CaO₆W₂ (C2/m) | r²SCAN+U | bandgap pressure coefficient α_P -15.1 meV/GPa | calculated change in band gap per unit volumetric strain 1.41 eV | calculated dE_g^dir/d ln V 1.39 eV | d ln M/d ln V 0.11 | hydrostatic bulk modulus 93.6 GPa
GeWZr (Pnma) | r2SCAN | main component V_zz of the EFG tensor at Ge -2.41 ×10²¹ V/m² | germanium electric field gradient (EFG) asymmetry parameter 0.54 | Ge quadrupolar coupling constant C_Q (absolute value) 11.4 MHz | highest Ge NQR frequency 1.86 MHz
La₃O₃Sb (Fmmm), gap: HSE06, wavelength: 193, period: 100, width: 30, height: 150 | r²SCAN with the gap of HSE06, with independent particles | film RI at 193 nm 1.97 | extinction coefficient k of the film at 193 nm 1.25
Ag₄K₂S₃ (C2/m), Cd substitutional on Ag, 4i site at (0.09, 0, 0.01) | HSE06 | (1+/0) charge transition level above the VBM 0.86 eV | (1+/0) charge transition level below the CBM 0.02 eV
Ca₃FN₃Si (C2/c) | HSE06 | calculated band gap E_g 3.64 eV
Al₄Ba₂GaSi₃ (P-4m2), neutral Al vacancy (site 3 of 3), periodic cell with 40 atoms | HSE06 | DOS near E_F (about ±0.4 eV) 0.248 states/eV per atom
Bi₆O₈S (R-3) | r2SCAN | pressure coefficient dω/dp of the highest optical phonon -12.3 cm-1/GPa | Grüneisen parameter γ_i of the highest-wavenumber mode -0.35 | lowest Grüneisen parameter among modes from 50 cm-1 upward -6.0 | elastic bulk modulus 18 GPa
CeHN (F-43m) | r2SCAN | E_form -1.20 eV atom⁻¹
InGa3P2As2 (P3m1), at 4 GPa | HSE06 (remark: without LO-TO splitting) | highest optical phonon frequency at Γ 395 cm^-1
Y3Mg2Au3Sn (Amm2) | r2SCAN | reflectance at 450 nm 50 % | reflectance at 550 nm 55 % | reflectance at 633 nm 57 % | reflectance at 650 nm 58 %
dimolybdenum trioxide (R-3c), neutral O vacancy, in the oxygen-rich limit | r²SCAN+U | total magnetic moment change ΔM 0.0 μ_B
AlGaLi₂S₃Se (P1) | PET-OMat-S+D3(BJ) (machine-learned potential) | bulk elastic modulus 48 GPa
Mg₃S₂Se (Immm) | PBEsol+D3(BJ) | lowest zone-center optical phonon frequency (negative if imaginary) 128.4 cm^-1 | average ε_∞ 5.900 | directionally averaged long-wavelength refractive index 2.429
Ni₂P₂Sc (I4/mmm) | r2SCAN | distance between nearest phosphorus atoms 2.20 Å | closest Ni–P contact distance 2.22 Å | closest Sc–P contact distance 2.86 Å
C₄H₁₂N₂NiO₆S₂ (P2₁/c) | r²SCAN+rVV10 | V/N 8.6 Å^3/atom [experiment: volume = 9.00 Å³/atom (293 K, diffraction)]
LaAu3Ga3 (Pmmn) | r2SCAN | interband part of Im ε(ω) at a photon energy of 3 eV 14 | interband part of Im ε(ω) at a photon energy of 5 eV 6.9
CrGeNi (P6₃/mmc) | PET-OMat-S (machine-learned potential) (remark: not the ground state) | bulk elastic modulus 114 GPa
PdPt₆Rh (P4/mmm) | r2SCAN | lightness (L*) 89 | CIE a* -1 | b* (CIELAB color) 3 | C* (CIELAB color) 3
ordered zinc-blende Si₀.₅Ge₀.₅, diffusion of interstitial W, net charge 0 | CCSD(T) embedded in RPA+ (remark: At the highest saddle the closed shell isn't the lowest electronic state; If the spin changes on the way, to 2 unpaired electrons, the barrier in r2SCAN could be as low as 2.16 eV; If the spin changes on the way, to 2 unpaired electrons, the barrier in HSE06 could be as low as 2.18 eV; If the spin changes on the way, to 4 unpaired electrons, the barrier in r2SCAN in the smaller cell could be as low as 2.20 eV; HSE06's own value at that k-point differs by 0.33 eV from that with the cell's usual sampling, so the defect's levels disperse or its state differs; The region's orbitals weren't clearly set apart from the rest in both structures, so the two regions may not be alike; The program warned of embedding_orbital_count_uncertain) | three-dimensional diffusion barrier 2.54 eV
Ti2V2GeSi (P4mm) | r2SCAN | distance between nearest vanadium atoms 2.51 Å | closest V–Si contact distance 2.53 Å | closest V–Ge contact distance 2.58 Å | closest Ti–Si contact distance 2.60 Å
BiSbTe2S (R3m) | r²SCAN+rVV10 | mean phonon frequency ⟨ω⟩ for Bi atoms 74 cm^-1 | mean phonon frequency ⟨ω⟩ for Sb atoms 92 cm^-1 | mean phonon frequency ⟨ω⟩ for Te atoms 97 cm^-1 | mean phonon frequency ⟨ω⟩ for S atoms 159 cm^-1
Br₆FeHgRb₂ (C2/m) | r²SCAN+U+rVV10 shifted to the HSE06 gap | refractive index n_b at 589 nm 2.09 | principal index of refraction at λ = 589 nm with vibration direction 61° from c 2.19 | index of refraction at 17° to the a-axis for a wavelength of 589 nm 2.28
Cu₂La₂O₅ (Cc) | r²SCAN+U | max. AM spin splitting 0.15 eV | average altermagnetic spin splitting 0.029 eV | energy of the lowest non-altermagnetic order relative to the lowest altermagnetic order -2.2 meV per magnetic atom
barium hexafluoronickelate(IV) (R-3m) | r²SCAN+U and r²SCAN | directionally averaged high-frequency permittivity 2.87